We ran Boltzmann equation in r2SCAN on monoclinic CuAuSiTe3 (space group P21, #4) (temperature: 300) and found that its average κL at 300 K (BTE, r2SCAN) is 0.51 W m-1 K-1, its lattice thermal conductivity along the least conductive direction at 300 K (BTE, r2SCAN) is 0.46 W m-1 K-1, its κph anisotropy ratio (max/min, 300 K, r2SCAN-BTE) is 1.24, its r2SCAN BTE mode-averaged phonon linewidth normalized by frequency at 300 K is 6.20 % and its Wigner coherence term as a fraction of the total lattice thermal conductivity at 300 K (r2SCAN, Boltzmann transport) is 18.45 %. We ran Boltzmann equation in r2SCAN+rVV10 on zinc-blende CdTe (space group F-43m) (temperature: 300) and found that its average κL at 300 K (BTE, r2SCAN) is 5.58 W m-1 K-1, its lattice thermal conductivity along the least conductive direction at 300 K (BTE, r2SCAN) is 5.58 W m-1 K-1, its κph anisotropy ratio (max/min, 300 K, r2SCAN-BTE) is 1.00, its mean phonon Γ/ω (r2SCAN+vdW, 300 K) is 2.7 % and its Wigner coherence term as a fraction of the total lattice thermal conductivity at 300 K (r2SCAN, Boltzmann transport) is 1.59 %. In the lab, it shows a thermal conductivity of 7.5 W/(m K) (300 K). When Pb4SbP3 (space group P-3) (temperature: 300) is calculated with Boltzmann equation in r2SCAN+rVV10, the average κL at 300 K (BTE, r2SCAN) is 1.01 W m-1 K-1, the lattice thermal conductivity along the least conductive direction at 300 K (BTE, r2SCAN) is 0.48 W m-1 K-1, the κph anisotropy ratio (max/min, 300 K, r2SCAN-BTE) is 2.65, the r2SCAN BTE mode-averaged phonon linewidth normalized by frequency at 300 K is 1.74 % and the Wigner coherence term as a fraction of the total lattice thermal conductivity at 300 K (r2SCAN, Boltzmann transport) is 5.39 %. We ran Boltzmann equation in r2SCAN on trigonal MgSi9C9 (space group P3m1, #156) (temperature: 300) and found that its average κL at 300 K (BTE, r2SCAN) is 110.13 W m-1 K-1, its lattice thermal conductivity along the least conductive direction at 300 K (BTE, r2SCAN) is 51.16 W m-1 K-1, its κph anisotropy ratio (max/min, 300 K, r2SCAN-BTE) is 2.73, its r2SCAN BTE mode-averaged phonon linewidth normalized by frequency at 300 K is 0.23 % and its Wigner coherence term as a fraction of the total lattice thermal conductivity at 300 K (r2SCAN, Boltzmann transport) is 0.21 %.